Q: What does r²SCAN+U ΔSCF, scaled to measurement give for BaI3Tl (Pnma)?
A: The estimated energy of Ce³⁺'s lowest 4f-5d absorption is 3.27 eV.

Q: What does PBEsol ΔSCF, scaled to measurement give for Li4Sr2CaGe2N6 (Cm) (site: Sr)?
A: The estimated energy of Ce³⁺'s lowest 4f-5d absorption is 2.33 eV.

Task: estimate the r²SCAN+U ΔSCF, scaled to measurement result for Cs7Ca2H11 (I4/mmm).
Answer: estimated energy of Ce³⁺'s lowest 4f-5d absorption 2.21 eV

Q: What does r²SCAN+U ΔSCF, scaled to measurement give for BaHLuO2 (Imma)?
A: The estimated energy of Ce³⁺'s lowest 4f-5d absorption is 1.95 eV.